DFT results

With r2SCAN, we obtain for YTaRh2 (P4/mmm, #123) a N(E_F) of 0.78 per eV per atom.
When Se (P3121) is measured, the band gap is 1.86 eV. Calculations on Se (selenium) (C2/m, #12) with vdW-DF2 yield a calculated energy band gap of 0.00 eV.
Calculations on Zr2PtPd (Cmmm) with PET-MAD-S 1.6 (machine-learned potential) yield a lowest Γ-point phonon frequency excluding acoustic modes (imaginary reported as negative) of 22.81 cm^-1.
Calculations on AuCr2Te4 (Fd-3m) with r²SCAN+rVV10 yield an average partial charge on gold by Bader partitioning of -0.23 e, an average partial charge on chromium by Bader partitioning of 0.97 e and an average partial charge on tellurium by Bader partitioning of -0.43 e.
With r²SCAN with HSE06 band edges, we obtain for Sn on the Bi site in Bi3Al5O12 (Ia-3d, #230) (growth conditions giving the lowest defect formation energy) an E_form at the VBM (q = 0) of 2.21 eV and an E_form at the VBM (q = -1) of 4.39 eV.
Calculations on Ga6N2P2SbAs (P1, #1) with r2SCAN (remark: without LO-TO splitting) yield a top zone-centre optical mode of 593 cm^-1.
With r2SCAN, we obtain for Ti4Ni3Pd (R-3m, #166) (remark: elastically unstable) a crystallographic density D_x of 7.03 g/cm³.
When HgS (cinnabar, P3121) is measured, the bulk modulus is 19.4 GPa (powder, compressibility data). Calculations on HgS (mercury sulfide) (I-43m, #217) with r²SCAN+rVV10 yield a band gap pressure coefficient of 59.3 meV/GPa, a calculated band gap volume deformation potential of -2.78 eV, a calculated dE_g^dir/d ln V of -2.81 eV and a bulk modulus of 46.9 GPa.